Measured properties

[measured] GaMo4Se8 (R3m, hexagonal axes, Z = 3, 40 K, diffraction): cell volume = 787.5 Å³
[measured] AlAsO4 (P3121, Z = 3, diffraction): cell volume = 245.8 Å³
[measured] Ca2CuB2H12O12 (P-1, Z = 2, 298 K, diffraction): cell volume = 487.4 Å³
[measured] Ti3Ga (P63/mmc, Z = 2, diffraction): cell volume = 132.3 Å³
[measured] TaIrTe4 (Pmn21, 24 atoms per cell, single crystal, 113 K, single-crystal X-ray diffraction): cell volume = 617.4 Å³
[measured] CuFeO2 (R-3m, hexagonal axes, Z = 3, powder): cell volume = 137.4 Å³
[measured] CdSe (zincblende, F-43m, Z = 4, 300 K): cell volume = 221.7 Å³
[measured] Ba7Ru4Cl2O15 (R-3m, hexagonal axes, Z = 3, diffraction): cell volume = 1494 Å³